First-principles data

When monoclinic Ga2RuBr8 (C2/m, No. 12) is calculated with r2SCAN+rVV10, the V/N is 29.1 A^3/atom. In experiments on CrO2 (P42/mnm), the volume is 9.50 Å³/atom (diffraction). When CrO2 (R3m) is calculated with HSE06+D3(BJ), the V/N is 9.3 A^3/atom.